Formula; Symmetry; Functional; Sommerfeld coefficient γ [mJ/(mol K²)]; observed
A15 Nb3Sb; -; PBEsol with the coupling to phonons; 3.85; Sommerfeld coefficient 4.4 mJ/(mol K²) (A15, heat capacity)
MoP; P-6m2; PBEsol with the coupling to phonons; 2.26; Sommerfeld coefficient 2.38 mJ/(mol K²) (from the heat capacity, on a single crystal)
rock-salt TiC; Fm-3m; PBEsol with the coupling to phonons; 0.82; Sommerfeld coefficient 0.51 mJ/(mol K²) (B1 (NaCl type))
LaPt; Cmcm; PBEsol with the coupling to phonons; 4.51; Sommerfeld coefficient 6 mJ/(mol K²)
NbC; P63/mmc; PBEsol with the coupling to phonons; 3.09; NbC (Fm-3m): Sommerfeld coefficient 3 mJ/(mol K²) (from the normal state's heat capacity, on a pressed powder)
W2B; I4/m; PBEsol with the coupling to phonons; 6.72; W2B (I4/mcm): Sommerfeld coefficient 5.19 mJ/(mol K²)
LuCoGa5; P4/mmm; PBEsol with the coupling to phonons; 5.44; Sommerfeld coefficient 5.999 mJ/(mol K²) (roughly, on a single crystal)
B2 LaMg; Pm-3m; PBEsol with the coupling to phonons; 7.79; Sommerfeld coefficient 6.8 mJ/(mol K²) (specific heat)